Simulation summary

Compound  Symmetry  System  Functional  Remark  Result  lab value
YScS2  R-3m  -  r2SCAN  metallic, and in good metals electrons carry most of the heat  bulk-to-shear modulus ratio 1.94; longitudinal elastic wave velocity (vl) 6.38 km s⁻¹; sound velocity vT (shear mode) 3.52 km s⁻¹; mean acoustic wave velocity 3.93 km s⁻¹; TD 435 K; κph,min 1.0 W m-1 K-1  -
FeGaF6  R-3  at 600 K  r²SCAN+U  -  frequency at 50% cumulative lattice thermal conductivity for 100 nm grains 88 1/cm; frequency at 90% cumulative lattice thermal conductivity for 100 nm grains 306 1/cm  -
Cs4Pa3US12  Im-3m  at 600 K  r²SCAN+rVV10  -  size of cubic forces relative to harmonic forces in per cent for classical thermal motion 27; percentage contribution of four-phonon processes to the scattering of heat-carrying phonons 25  -
RuIr3O8  Immm  -  r2SCAN  -  C44 30.0 GPa; C55 120 GPa; C66 115 GPa  -
Ba2Cu3Zn  Fmmm  -  r2SCAN  -  EFG Vzz (Zn) 5.32 ×10²¹ V/m²; Zn quadrupolar asymmetry parameter ηQ 0.01; magnitude of CQ(Zn) 15.7 MHz; highest ν_NQR(Zn) 4.71 MHz  -
Ag3Cu3P2S8  P1  valence-band holes  HSE06 + SOC  -  thermoelectric power (TEP) at 900 K with doping of 1e+18 per cubic centimetre 683 uV/K; thermoelectric power (TEP) at 900 K with doping of 1e+19 per cubic centimetre 485 uV/K; thermoelectric power (TEP) at 900 K with doping of 1e+20 per cubic centimetre 297 uV/K; thermoelectric power (TEP) at 900 K with doping of 1e+21 per cubic centimetre 151 uV/K  -
Sc6GeSe3S2  C2/m  -  r2SCAN  -  ε′(633 nm) 3.0; ε2 at 633 nm 5.4  -
C24H31KN4O16  P-1  -  r²SCAN+rVV10  -  n(K 3p) per atom summed over filled states 6.0; band center ε_3p − E_VBM of occupied K states -11.27 eV; n(C 2p) per atom summed over filled states 2.7; band center ε_2p − E_VBM of occupied C states -5.07 eV; n(O 2p) per atom summed over filled states 4.4; band center ε_2p − E_VBM of occupied O states -3.54 eV  -
Ca3Au on top of β-Ga2O3(001)  -  -  r²SCAN with HSE06 band edges  this method failed its lab check  n-type Schottky barrier height 0.08 eV; p-type Schottky barrier height 4.11 eV  -
CdZn3Se4  I-42m  -  G0W0 with spin-orbit coupling  -  computed bandgap 2.29 eV  CdZn3Se4 (alloy, F-43m): band gap 2.46 eV (film, 15 K, photoluminescence)
Ag4Au5Zn  P2/m  -  PBEsol  -  formation energy from the elements -0.09 eV atom⁻¹  -
Hf6Ga2Al  P-62m  -  r2SCAN  -  volume per atom 20.0 Å³/atom  -
Pd8GaGe2  C2/m  -  r2SCAN  -  mean imaginary dielectric constant ε₂ due to interband transitions at wavelengths of 800 to 2500 nm 33  -
HfPtSn  F-43m  -  r2SCAN  signs depend on the cell's orientation  piezoelectric stress constant (e14) 0.00 C m⁻²  -
disodium disulfate  P-1  at 300 K  r2SCAN  -  wavenumber below which vibrational modes carry 90% of the heat current 574 1/cm  -
TiRh  Cmmm  -  r2SCAN  -  Ti 3d projected DOS at the Fermi level (states/eV per Ti atom) 1.28; Rh 4d projected DOS at the Fermi level (states/eV per Rh atom) 0.42  -
Ca3S2Se  P-3m1  -2.4% biaxial strain in the (10-10) plane  r²SCAN+D4  -  computed direct gap Eg,dir 3.163 eV  -
AsOF  Cc  +3% biaxial strain in the (100) plane  HSE06+D3  -  computed bandgap 5.56 eV  -
MgCdVO4  Cm  -  HSE06  -  computed bandgap 3.12 eV  -
Y2TeS2  Immm  conduction electrons  r²SCAN + SOC  -  highest power factor normalised by the relaxation time at 300 K 15 ×10¹⁰ W/(m K² s); highest power factor normalised by the relaxation time at 600 K 43 ×10¹⁰ W/(m K² s); highest power factor normalised by the relaxation time at 900 K 70 ×10¹⁰ W/(m K² s)  -
Ba3HfZr2O9  P-3m1  at 600 K  r2SCAN  -  intragranular κ_lat along the a axis (grain size 100 nm) 2.3 W m-1 K-1; lattice thermal conductivity κL of an individual 100 nm crystallite along the b axis 2.3 W m-1 K-1; c-axis lattice thermal conductivity of a single 100 nm grain 2.2 W m-1 K-1  -
Hf2BSe  R-3m  -  r2SCAN  -  bare Drude plasma energy 4.59 eV; smallest principal value of unscreened ħω_p 1.86 eV; energy of the lowest plasmon mode 19.72 eV; interband absorption edge 0.80 eV; αs (opaque sample) 55 %; visible transmittance T_vis at a film thickness of 10 nm 41 %  -
Sn(SO4)2·2H2O  P21/c  -  r²SCAN+rVV10  -  lattice vibrational free energy at 50 K 143 meV atom⁻¹; lattice vibrational free energy at 100 K 141 meV atom⁻¹; lattice vibrational free energy at 200 K 134 meV atom⁻¹; lattice vibrational free energy at 298 K 122 meV atom⁻¹; lattice vibrational free energy at 600 K 58 meV atom⁻¹; lattice vibrational free energy at 1000 K -71 meV atom⁻¹  -
PtZn5  Cmmm  -  r2SCAN  -  ρλ product along the least favorable axis 10.8 ×10⁻¹⁶ Ω m²  -